Calculated properties

1. PuTiO5 (C2/m, #12): r2SCAN+U net moment 0.0 μB/atom
2. CoPt5Zn4 (P4/mmm, #123), +1% equibiaxial strain in (001), other strain components zero: hybrid DFT (HSE06) net moment 0.3 μB/atom
3. Ag8CrV7F48 (C2/m, #12): DFT (r2SCAN) (remark: the magnetic order is undecided) net moment 0.0 μB/atom
4. CdIn2Sn (P4/mmm, #123): r2SCAN+rVV10 net moment 0.0 μB/atom
5. U4Te3O4 (I4/mmm), +4.5% uniaxial strain along [001], other dimensions held: DFT (PBEsol) net moment 0.9 μB/atom
6. W2MnB2 (P4/mbm): DFT (r2SCAN) net moment 0.0 μB/atom
7. Na3CeV2Se6 (C2/m, #12): DFT (r2SCAN) net moment 0.4 μB/atom
8. PdCl2 (Pnnm, #58): hybrid DFT (HSE06) net moment 0.0 μB/atom
9. Sc5Cu2Al4 (Pbam, #55): DFT (r2SCAN) net moment 0.0 μB/atom
10. CeIrH3 (Cmcm, #63): DFT (r2SCAN) net moment 0.2 μB/atom
11. EuNi2 (Fd-3m): DFT (r2SCAN) net moment 2.2 μB/atom
12. VS (Pmmn, #59): DFT (r2SCAN) net moment 0.0 μB/atom
13. CsGdS4 (P4/nbm): r2SCAN+rVV10 net moment 0.0 μB/atom
14. Ca2TiTaO6 (P2_1/m, #11): r2SCAN+U net moment 0.0 μB/atom
15. MnB (Cmcm, #63): DFT (r2SCAN) net moment 1.0 μB/atom; vs experiment: saturation moment per atom = 0.77 μB (10 K, vibrating-sample magnetometry)
16. LaAl12O19 (P6_3mc, #186): DFT (r2SCAN) net moment 0.0 μB/atom
17. Nb6GeTe (Pm-3, #200): DFT (r2SCAN) net moment 0.0 μB/atom
18. Fe2NiAl2B2 (Cmmm, #65): DFT (PBEsol) net moment 0.3 μB/atom
19. MnSbTe (P2_1/c, #14): BEEF-vdW net moment 0.5 μB/atom
20. CoIrAsO6 (P-31c, #163): r2SCAN+U net moment 0.1 μB/atom
21. Fe(CF3SO3)2·6H2O (P-1, #2): r2SCAN+U+rVV10 net moment 0.1 μB/atom
22. FeGeAsO (Pmc21): DFT (r2SCAN) net moment 0.0 μB/atom
23. MgNb4S8 (P6_3/mmc, #194): DFT (r2SCAN) net moment 0.0 μB/atom
24. MnPd3Ge2 (Pnma): DFT (r2SCAN) (remark: the magnetic order is undecided) net moment 0.7 μB/atom